First-principles data

formula  space group  case  theory  remark  result  lab value
Sr2PtHfO6  P21/c  -  r2SCAN meta-GGA  -  principal EFG component Vzz at the Sr site -3.85 ×10²¹ V/m²; asymmetry parameter of the electric field gradient at Sr 0.68; Sr quadrupolar coupling magnitude 28.4 MHz; highest-frequency Sr NQR line 4.54 MHz; principal EFG component Vzz at the Hf site 1.28 ×10²¹ V/m²; asymmetry parameter of the electric field gradient at Hf 0.68  -
Cu3Ni3Sn2  P-6m2  1:1 superlattice  SCAN+rVV10  -  average volume per atom 13.0 Å³/atom  -
ZnSnO3  R32  -  AM05  -  calculated direct band gap 1.312 eV  ZnSnO3 (R-3): band gap 3.7 eV (powder, optical absorption)
CoRuS4  P21/c  -  r2SCAN meta-GGA  -  average volume per atom 14.6 Å³/atom  -
NaBaAs2  Pnma  -  r²SCAN+rVV10  -  reflectance at 450 nm 35 %; reflectance at 550 nm 30 %; reflectance at 633 nm 25 %; reflectance at 650 nm 27 %  -
Hf3CuSi3  C2/m  -  r2SCAN meta-GGA  -  worst-axis resistivity scaling figure of merit ρ0 × λ 27.1 ×10⁻¹⁶ Ω m²  -
La deposited on AlP (001)  -  -  r2SCAN meta-GGA  -  interfacial energy γ -2.24 J m-2  -
La9In3C2  P-3m1  (10-11) surface, outermost layer La3In3, subsurface La6C2  r2SCAN meta-GGA  -  workfunction 2.78 eV  -
YSc2InN4  Pmmm  -  DFT (PBEsol)  doubtful  static dielectric constant κ 198.6  -
Sn2VBr6  P21/c  -  r²SCAN+U+rVV10  -  energy above the hull (EAH) 9 meV atom⁻¹; mass per unit volume 4.73 g/cm3; heat of formation with spin-orbit effects included -0.940 eV atom⁻¹  -
Ca2CrRuO6  C2/m  -  r²SCAN+U  -  principal EFG component Vzz at the Ca site -2.50 ×10²¹ V/m²; asymmetry parameter of the electric field gradient at Ca 0.45; Ca quadrupolar coupling magnitude 2.46 MHz; highest-frequency Ca NQR line 0.517 MHz; principal EFG component Vzz at the Cr site 0.30 ×10²¹ V/m²; asymmetry parameter of the electric field gradient at Cr 0.89  -
Ti5CN4  R-3m  -  r2SCAN meta-GGA  -  plasma energy ħω_p along a 6.7 eV; ωp (E ∥ c) 6.1 eV  -
AlN  F-43m  -  HSE06 hybrid DFT  -  calculated band gap 4.58 eV  band gap 5.34 eV (zinc blende, indirect)
Mn2Fe3  C2/c  (311) surface  r2SCAN meta-GGA  -  workfunction 4.08 eV  -
Cu2MgSiSe2S2  Pmn21  (010) surface  r²SCAN+rVV10  -  surface ionization potential 5.12 eV  -
Sr4O3  R-3m  -  r²SCAN+rVV10  -  formation energy per atom -2.51 eV atom⁻¹  -
BaSnF6 (01-12) on top of TeO2 (100)  -  -  r²SCAN+rVV10 with HSE06 band edges  -  VBO (BaSnF6 relative to TeO2) -3.90 eV; CBO (BaSnF6 relative to TeO2) -0.27 eV  -
Co3Be2Ge  P-3m1  -  r2SCAN meta-GGA  -  average Bader volume per Co atom 13.7 Å^3; average Bader volume per Be atom 2.1 Å^3; average Bader volume per Ge atom 12.0 Å^3  -
hexagonal La2O3  P-3m1  hafnium on the lanthanum site (Hf_La)  HSE06 hybrid DFT  shallow levels aren't counted  most positive stable charge state 1 e; most negative stable charge state -1 e  -
ordered SrMg0.5Zn1.5Ge2  P-4m2  -  r2SCAN meta-GGA  -  average QTAIM charge of Sr 1.39 e; average QTAIM charge of Mg 1.55 e; average QTAIM charge of Zn 0.01 e; average QTAIM charge of Ge -1.09 e  -
Ta3Ag  Cmmm  -  r2SCAN meta-GGA  -  N_5d(EF) of Ta in states/(eV·Ta atom) 0.80; N_4d(EF) of Ag in states/(eV·Ag atom) 0.062  -
Sc3IrZn3Ge2  P-62m  -  r2SCAN meta-GGA  -  plasma frequency 3.2 eV; ⟨v_F²⟩^(1/2) 0.36 ×10⁶ m/s; density of states at the Fermi level for both spins 0.49 per eV per atom; λ 0.46; transport e-ph coupling strength (λtr) 0.48; phonon energy at which the cumulative transport electron-phonon coupling reaches half its total 15 meV  -
Mg2Al  Cmcm  -  r2SCAN meta-GGA  -  ε2 at 3 eV excluding the intraband (Drude) term 4.9; ε2 at 5 eV excluding the intraband (Drude) term 0.86  -
C3H6Cl6Si3  P-1  0.5 GPa  HSE06+D3(BJ)  without LO-TO splitting  highest Γ-point phonon frequency 3142 1/cm  -
Co13Ga9  C2/m  -  r2SCAN meta-GGA  -  volume magnetization μ0M 0.66 T; spin polarization P at the Fermi energy -29 %  -
La2AgSb  P4/mmm  -  r²SCAN+rVV10  -  La magnetic moment 0.22 Bohr magnetons  -
LaFeN3  P-1  -  r2SCAN meta-GGA  -  N_5d(EF) of La in states/(eV·La atom) 0.027; N_4f(EF) of La in states/(eV·La atom) 0.020; N_3d(EF) of Fe in states/(eV·Fe atom) 0.13; N_2p(EF) of N in states/(eV·N atom) 0.059  -
Nb2PtAl  P4/mmm  -  r2SCAN meta-GGA  -  Al quadrupolar coupling magnitude 7.24 MHz; highest-frequency Al NQR line 2.17 MHz  -
tolovkite (IrSbS)  P213  conduction electrons  HSE06 with spin–orbit coupling  -  S at carrier concentration 1e+18 cm⁻³ and T = 600 K -762 μV/K; S at carrier concentration 1e+19 cm⁻³ and T = 600 K -564 μV/K; S at carrier concentration 1e+20 cm⁻³ and T = 600 K -368 μV/K; S at carrier concentration 1e+21 cm⁻³ and T = 600 K -184 μV/K  -
ordered K0.5Na0.5InCl4  I-4  -  r²SCAN+rVV10  -  energy above the hull (EAH) 38 meV atom⁻¹; energy of cohesion 3.18 eV atom⁻¹; mass per unit volume 2.94 g/cm3  -
NaHgBiF6  P3  -  DFT (PBEsol)  -  elastic stiffness c13 65.35 GPa; elastic stiffness c33 123.3 GPa; elastic stiffness c44 27.54 GPa; Poisson's ratio (Voigt–Reuss–Hill average) 0.346; isotropic aggregate VP 3.938 km s⁻¹; aggregate shear-wave velocity VS 1.909 km s⁻¹  -
La3PdGa3Ge2  P-62m  -  r2SCAN meta-GGA  -  number of electrons in occupied 4s states per Ga atom 1.2; centre of gravity of the occupied Ga 4s states with respect to the Fermi energy -6.23 eV; number of electrons in occupied 4p states per Ga atom 2.0; centre of gravity of the occupied Ga 4p states with respect to the Fermi energy -2.87 eV; number of electrons in occupied 4s states per Ge atom 1.3; centre of gravity of the occupied Ge 4s states with respect to the Fermi energy -8.31 eV  -